Computed values

When C11H9N3O2 (P21) is calculated with r2SCAN+rVV10, the distance to the convex hull is 230 meV per atom, the cohesive energy is 5.19 eV/atom and the ρ_calc is 1.55 g cm⁻³.
We ran DFT (r2SCAN) on CuV3(PO4)6 (No. 146) and found that its hole effective mass along c is 7.6 m_e.
When CoNi (No. 164) is calculated with DFT (r2SCAN), the bulk modulus B is 220 GPa.
When the HgIn (10-14)/MoGe2 (001) interface is calculated with r2SCAN+rVV10, the W_sep is 2.05 J m⁻², the d_min (film–substrate) is 2.78 Å and the ΔΦ (film relative to the substrate) is -0.01 eV.
When the (110) surface of CoCu12 (Im-3) is calculated with RPBE (remark: on (110), next to Cu), the dissociative adsorption barrier of gas-phase CO2 (RPBE) is 1.35 eV, the E_TS for CO2 dissociation in RPBE is 1.35 eV and the RPBE dissociative adsorption energy of CO2 (adjacent fragments) is 1.01 eV.
We ran DFT (r2SCAN) on AcGeF7 (No. 11) and found that its m_h* along b is 1.5 m_e.
When Sc2NiIr5B2(101) surface (No. 127) (no spin) is calculated with DFT (r2SCAN), the E_vac − E_F is 3.9 eV.
We ran r2SCAN+rVV10 on Ga3ZrCl7 (No. 8) and found that its per-atom electron population of the occupied Ga(4s) states is 1.9, its occupied Ga 4s band centre relative to the VBM is -2.72 eV, its per-atom electron population of the occupied Ga(4p) states is 0.9, its per-atom electron population of the occupied Zr(4d) states is 2.4, its per-atom electron population of the occupied Cl(3p) states is 5.4 and its occupied Cl 3p band centre relative to the VBM is -2.80 eV.
We ran r2SCAN+rVV10 on Rb2DyYS4 (No. 10) and found that its volume per atom is 27 Å³/atom.
We ran DFT (PBEsol) on TaSbO5 (P4/nmm) and found that its lowest zone-center optical phonon frequency (negative if imaginary) is -65.09 cm^-1, its mean electronic dielectric constant ε_∞ is 4.889, its directionally averaged long-wavelength refractive index is 2.211 and its birefringence (n_e − n_o) is 0.074.
When the Zn(Nb) defect in monoclinic wolframite ScNbO4 (1 in 4) is calculated with hybrid DFT (HSE06), the calculated width of the largest electronic gap close to E_F is 2.530 eV, the calculated electronic gap between occupied and empty levels is 0.870 eV, the net spin magnetization integrated over the cell is 3 μB and the maximum spin magnetic moment on a single atom is 0.749 μB. When ScNbO4 (P2/c) is measured, the optical gap is 4.8 eV (from a fit with excitons, not a Tauc plot, at room temperature, by diffuse reflectance, on a powder).
We ran r2SCAN+rVV10 on Tl3SnCl7 (No. 8) and found that its distance to the convex hull is 81 meV per atom, its cohesive energy is 3.00 eV/atom, its ρ_calc is 4.73 g cm⁻³ and its formation energy with SOC is -1.161 eV/atom.